DFT results

compound; symmetry; method; result; experiment
CuO; Pm-3m, No. 221; r²SCAN+U; compression modulus 184 GPa; -
olivine-type LiNiPO4; -; r²SCAN+rVV10; volume 9.6 Å3/atom; volume = 9.81 Å³/atom (diffraction)
tetragonal TlSe(100)/hexagonal LaBr3(10-10); -; r²SCAN+rVV10 with HSE06 band edges; "ΔEv (TlSe relative to LaBr3) 1.91 eV; ΔEc (TlSe relative to LaBr3) -1.97 eV"; -
HfTiAl2; P4/mmm, No. 123; r2SCAN; "second-order elastic constant C11 207 GPa; second-order elastic constant C12 70.2 GPa; second-order elastic constant C13 86.3 GPa; second-order elastic constant C33 166 GPa; second-order elastic constant C44 115 GPa; second-order elastic constant C66 52.7 GPa"; -